Calculated properties

MPB, on r2SCAN with the gap of HSE06 gives trirutile-type Al2TeO6 a shortest wavelength at which a waveguide's dispersion is anomalous of 542 nm. r2SCAN+D3(BJ)-ATM+SOC gives P substituting for C in Ta4GaAlC2 in P-6m2 (1 in 8) a density of states within about 0.4 eV of the Fermi level of 0.358 states/eV per atom. r2SCAN+U gives columbite-type Nb2NiO6 a volume of 11 Å³ per atom. Measurements on it find a volume of 11.16 Å³/atom (diffraction). PET-OMat-S (machine-learned potential) gives Al2GaAgCa in I4mm, No. 107 a lowest optical phonon at the zone centre (negative if imaginary) of 101.2 cm⁻¹.